DFT results

| Compound | Symmetry | System | Theory | Remark | Result | experimental value |
|---|---|---|---|---|---|---|
| post-perovskite Fe2O3 | Cmcm | - | r2SCAN+U | - | atomic volume 9.6 Å^3/atom | Fe2O3 (R-3c): volume 10.06 Å³/atom (diffraction) |
| Cs3PbPu2O9 | Cm | - | r2SCAN meta-GGA | - | formation energy -2.24 eV atom⁻¹ | - |
| Sr2ZnP2 | Cmc2_1 | - | r2SCAN meta-GGA | signs depend on the cell's orientation | second harmonic generation (SHG) coefficient d33 -10.4 pm/V; second harmonic generation (SHG) coefficient d32 6.62 pm/V; second harmonic generation (SHG) coefficient d31 -0.58 pm/V | - |
| C12H11N3O5 | P21 | - | r2SCAN+rVV10 | - | occupation n_2p per C atom 2.6; VBM-referenced center of mass of the occupied C 2p partial DOS -5.02 eV; occupation n_1s per H atom 0.6; VBM-referenced center of mass of the occupied H 1s partial DOS -6.41 eV; occupation n_2p per O atom 4.6; VBM-referenced center of mass of the occupied O 2p partial DOS -3.53 eV | - |
| Gd2CBr | P63/mmc | - | r2SCAN meta-GGA | - | DOS(EF) 0.25 per eV per atom | - |
| CaIrF6 | C2/m | - | r2SCAN+rVV10 | - | layer exfoliation energy 23.1 meV/Å²; energy per atom required to isolate a layer from the bulk 79 meV per atom; exfoliation energy of the unrelaxed monolayer 28.5 meV/Å²; ionization potential of the 2D sheet 7.18 eV | - |
| VMo4Si3(310) surface | I4/mcm | - | r2SCAN meta-GGA | - | specific surface energy 2.71 J m⁻² | - |
| SrMg2N2 | P-3m1 | substitutional Li impurity at the Sr site | r2SCAN with HSE06 band edges | further charges may be stable | ZPL energy for electron capture by the 0 charge state 2.60 eV | - |
| VPd5P | P4/mmm | - | r2SCAN meta-GGA | - | Fermi-level DOS projected onto V 3d orbitals (per eV per V atom) 1.21; Fermi-level DOS projected onto Pd 4d orbitals (per eV per Pd atom) 0.22; Fermi-level DOS projected onto P 3p orbitals (per eV per P atom) 0.29 | - |
| Sr3Ag3Au2 | Cmcm | - | r2SCAN meta-GGA | - | bulk modulus K 38 GPa | - |
| C12H8N4O | Fdd2 | - | r2SCAN+rVV10 | - | formation energy 0.09 eV atom⁻¹ | - |
| La2Pd4ZnAs3 | P-4m2 | - | r2SCAN meta-GGA | - | ρλ product along the least favorable axis 33.3 ×10⁻¹⁶ Ω m² | - |
| UTa2OS6Cl6 | P-1 | - | r2SCAN+rVV10 | - | mean Bader atomic volume of uranium 18.0 Å³; mean Bader atomic volume of tantalum 10.9 Å³; mean Bader atomic volume of oxygen 12.1 Å³; mean Bader atomic volume of sulfur 25.8 Å³; mean Bader atomic volume of chlorine 31.0 Å³ | - |
| InTaO4 (indium tantalate) | Cmmm | free carriers (electrons) | HSE06 with spin–orbit coupling | - | S (600 K, doping 1e+18 cm⁻³) -561 uV/K; S (600 K, doping 1e+19 cm⁻³) -365 uV/K; S (600 K, doping 1e+20 cm⁻³) -183 uV/K; S (600 K, doping 1e+21 cm⁻³) -79 uV/K | - |
| Ta3CrAl2C2 | P3m1 | - | r2SCAN meta-GGA | - | saturation magnetisation μ_0M_s 0.24 T; Fermi-level spin polarization -1 % | - |
| scheelite-type europium(II) molybdate | - | T/K = 300 | r2SCAN meta-GGA | - | heat-carrier mean free path (median) 17 nm; median group speed of heat-conducting phonon modes 2.4 km s⁻¹; median heat-carrier lifetime 6.2 ps | - |
| NaCuHfSeS2 | Cmcm | - | r2SCAN meta-GGA | - | mean net atomic charge of Na from Bader analysis 0.88 e; mean net atomic charge of Cu from Bader analysis 0.36 e; mean net atomic charge of Hf from Bader analysis 2.18 e; mean net atomic charge of Se from Bader analysis -1.06 e; mean net atomic charge of S from Bader analysis -1.18 e | - |
| Co5AuS8 | F-43m | - | r2SCAN meta-GGA | - | distance between the nearest cobalt and sulfur atoms 2.23 Å; distance between the nearest gold and sulfur atoms 2.36 Å | - |
| Rh8Ir | I4/mmm | - | r2SCAN meta-GGA | - | volume-normalized absorption cross section of a small nanosphere in water (400–700 nm) 6.3 μm²/μm³; volume-normalized absorption cross section of a small nanosphere in water (700–1350 nm) 1.4 μm²/μm³ | - |
| Zr5N6 | Cmcm | - | r2SCAN meta-GGA | - | magnetization M 0.00 μ_B/atom | - |
| open-framework silicon (Si24) | - | lattice vacancy, Wyckoff position 8f (0, 0.03, 0.09) | r2SCAN with HSE06 band edges | In silicon so small a cell misses the pairing of the vacancy's bonds, so +1 comes out stable, which it isn't, and in r2SCAN the levels were 0.4 eV off | zero-phonon line (ZPL) for hole capture at q = -1 0.71 eV; E_rel (h⁺ capture at q = -1) 0.11 eV; mean phonon energy of the q → q + 1 hole-capture transition with q = -1 31 meV; lower bound to the Huang-Rhys S factor for hole capture at a centre in charge state -1 3.6; classical hole capture barrier from the configuration coordinate diagram (initial charge -1) 0.82 eV; peak photon energy emitted if hole capture by the -1 charge state is radiative 0.60 eV | - |
| NiAuZn4 | C2/m | - | r2SCAN meta-GGA | - | Fermi-level DOS projected onto Ni 3d orbitals (per eV per Ni atom) 0.56; Fermi-level DOS projected onto Au 5d orbitals (per eV per Au atom) 0.066; Fermi-level DOS projected onto Zn 3d orbitals (per eV per Zn atom) 0.007 | - |
| Cs2Te5 | Cmcm | electrons | HSE06 with spin–orbit coupling | - | peak relaxation-time-normalized power factor at 300 K 12 ×10¹⁰ W/(m K² s); peak relaxation-time-normalized power factor at 600 K 34 ×10¹⁰ W/(m K² s); peak relaxation-time-normalized power factor at 900 K 54 ×10¹⁰ W/(m K² s) | - |
| ordered VW0.5Mo0.5 | P4/mmm | - | r2SCAN meta-GGA | - | principal component of the electric field gradient at the vanadium site 0.05 ×10²¹ V/m²; vanadium electric field gradient (EFG) asymmetry parameter 0.00; V quadrupolar coupling constant CQ (absolute value) 0.065 MHz; position of the highest-frequency peak in the vanadium NQR spectrum 0.014 MHz; principal component of the electric field gradient at the tungsten site 1.71 ×10²¹ V/m²; tungsten electric field gradient (EFG) asymmetry parameter 0.00 | - |